Calculated properties

hexagonal trisodium bismuthide in P6<sub>3</sub>/mmc by r²SCAN+rVV10 → density 3.81 g/cm³, energy above competing phases -127 meV/atom, cohesive energy 1.98 eV/atom [measured: density 3.7 g/cm³]
trigonal K<sub>2</sub>Al<sub>2</sub>Sb<sub>2</sub>O<sub>7</sub> in P-3m1 by GGA-PBE → density 3.46 g/cm³, energy above competing phases -48 meV/atom, cohesive energy 4.89 eV/atom
trigonal nickel palladium oxide (Ni<sub>2</sub>PdO<sub>3</sub>) in P-3m1 by r²SCAN+U → density 7.59 g/cm³, energy above competing phases 177 meV/atom
monoclinic lithium aluminum hexafluoride in C2 by r2SCAN meta-GGA → density 2.74 g/cm³, energy above competing phases 40 meV/atom, cohesive energy 4.80 eV/atom
trigonal CaBeSbH in P3m1 by GGA-PBE → density 4.10 g/cm³, energy above competing phases -75 meV/atom, cohesive energy 3.21 eV/atom
monoclinic potassium indium aluminum telluride (K<sub>3</sub>InAl<sub>4</sub>Te<sub>8</sub>) in Cc by r2SCAN meta-GGA → density 3.94 g/cm³, energy above competing phases 8 meV/atom, cohesive energy 3.18 eV/atom
rhombohedral Ra<sub>3</sub>SnSeS<sub>3</sub> in R3m by r²SCAN+rVV10 → density 5.73 g/cm³, energy above competing phases 27 meV/atom, cohesive energy 4.39 eV/atom
cubic intermetallic PdSn<sub>2</sub> in Fm-3m by GGA-PBE → density 8.12 g/cm³, energy above competing phases -18 meV/atom, cohesive energy 3.73 eV/atom, states at Fermi level 0.40 per eV per atom
hexagonal barium cadmium gallium silicide (Ba<sub>3</sub>CdGa<sub>2</sub>Si<sub>3</sub>) in P-62m by r2SCAN meta-GGA → density 4.94 g/cm³, cohesive energy 3.50 eV/atom, states at Fermi level 0.38 per eV per atom
trigonal calcium aluminum tantalum nitride (CaAl<sub>2</sub>TaN<sub>4</sub>) in P-3m1 by r²SCAN+rVV10 → density 6.04 g/cm³, energy above competing phases 194 meV/atom, cohesive energy 6.05 eV/atom, states at Fermi level 0.21 per eV per atom
aluminium arsenide, under uniaxial strain of -1.6% in the [001] direction by GGA-PBEsol → density 3.710 g/cm³, mean distance to the nearest neighbour 2.456 Å, shortest distance from As to its first shell of neighbours 2.456 Å, longest distance from As to its first shell of neighbours 2.456 Å, mean transverse strain 0.549 % [measured: unstrained AlAs (F-43m): density 3.7 g/cm³]
rhombohedral (H<sub>3</sub>O)LiSO<sub>4</sub> in R3 by r²SCAN+rVV10 → density 1.97 g/cm³, energy above competing phases 19 meV/atom, cohesive energy 4.07 eV/atom
yellow thallium monoiodide by r2SCAN meta-GGA → density 6.851 g/cm³, mean distance to the nearest neighbour 3.345 Å, lattice constant a 4.668 Å, lattice constant b 13.09 Å, lattice constant c 5.255 Å, mean distance from the Tl site to its 7 nearest neighbours 3.603 Å [measured: density 7.07 g/cm³ (α, rhombic, 293 K), a = 4.582, b = 12.92, c = 5.251 Å (diffraction, on the paper's own axes)]
cubic K<sub>3</sub>SbTe<sub>4</sub> in I-43m by r2SCAN meta-GGA → density 3.96 g/cm³, energy above competing phases 17 meV/atom, cohesive energy 2.60 eV/atom
tetragonal SeBr<sub>2</sub>Cl<sub>2</sub> in I-42m by r²SCAN+rVV10 → density 3.48 g/cm³, energy above competing phases 9 meV/atom, cohesive energy 1.99 eV/atom
Si3GeO8 in Immm by GGA-PBEsol → density 4.779 g/cm³, mean distance to the nearest neighbour 1.779 Å, lattice constant a 5.465 Å, lattice constant b 5.995 Å, lattice constant c 6.043 Å, mean distance from Ge to its 6 nearest neighbours 1.867 Å
Sr2Ir2In in C2/c by r2SCAN meta-GGA → density 9.01 g/cm³, cohesive energy 4.49 eV/atom, states at Fermi level 0.54 per eV per atom
orthorhombic cesium thallium manganese sulfide (Cs<sub>4</sub>TlMnS<sub>4</sub>) in I222 by GGA-PBE → density 4.07 g/cm³, energy above competing phases 34 meV/atom, cohesive energy 2.98 eV/atom
triclinic Nd<sub>2</sub>W<sub>2</sub>O<sub>7</sub>(TeO<sub>3</sub>)<sub>2</sub> in P-1 by r2SCAN meta-GGA → density 7.00 g/cm³, energy above competing phases -15 meV/atom
tetragonal cerium nickel borocarbide in I4/mmm by r2SCAN meta-GGA → density 7.25 g/cm³, energy above competing phases -35 meV/atom, cohesive energy 6.06 eV/atom, states at Fermi level 0.65 per eV per atom
hexagonal lutetium scandium cobalt boride (LuScCo<sub>6</sub>B<sub>4</sub>) in P6/mmm, nonmagnetic calculation by r2SCAN meta-GGA → density 8.36 g/cm³, cohesive energy 5.56 eV/atom, states at Fermi level 0.512 per eV per atom
tetragonal intermetallic CaPd<sub>2</sub>Al<sub>2</sub> in I4/mmm by r2SCAN meta-GGA → density 5.38 g/cm³, energy above competing phases 53 meV/atom, cohesive energy 4.27 eV/atom, states at Fermi level 0.42 per eV per atom
cubic perovskite potassium trifluoromagnesate in Pm-3m by GGA-PBE → density 3.00 g/cm³, cohesive energy 4.44 eV/atom [measured: density 3.15 g/cm³ (perovskite)]
hexagonal scandium trichloride in P6<sub>3</sub>/m by r²SCAN+D4 → density 2.33 g/cm³ [measured: ScCl3 (rhombohedral, R-3): density 2.39 g/cm³ (298 K, X-ray density)]
LiPdAgSb in F-43m by r2SCAN meta-GGA → density 8.31 g/cm³, cohesive energy 3.16 eV/atom, states at Fermi level 0.292 per eV per atom
cubic intermetallic Zr<sub>3</sub>Pd<sub>4</sub>Cd in Im-3m by r2SCAN meta-GGA → density 9.27 g/cm³, cohesive energy 4.85 eV/atom, states at Fermi level 0.94 per eV per atom
orthorhombic CuAsTe in Pnma by r²SCAN+rVV10 → density 6.06 g/cm³, cohesive energy 3.28 eV/atom, states at Fermi level 0.184 per eV per atom
hexagonal lanthanum zirconium antimonide (La<sub>3</sub>ZrSb<sub>5</sub>) in P6<sub>3</sub>/mcm by DFT-LDA → density 7.69 g/cm³, states at Fermi level 0.36 per eV per atom
Ba2GaBi in Amm2 by r2SCAN meta-GGA → density 5.94 g/cm³, energy above competing phases 166 meV/atom, cohesive energy 3.09 eV/atom, states at Fermi level 0.41 per eV per atom
monoclinic (SOCl<sub>2</sub>)(POCl<sub>3</sub>) in P2<sub>1</sub> by r²SCAN+D4 → density 1.99 g/cm³, energy above competing phases 13 meV/atom
monoclinic MnGeO<sub>4</sub> in P2<sub>1</sub>/c by r²SCAN+U → density 5.69 g/cm³
tetragonal Co<sub>2</sub>(PO<sub>4</sub>)F in I4<sub>1</sub>/amd by r²SCAN+U → density 4.22 g/cm³, energy above competing phases 11 meV/atom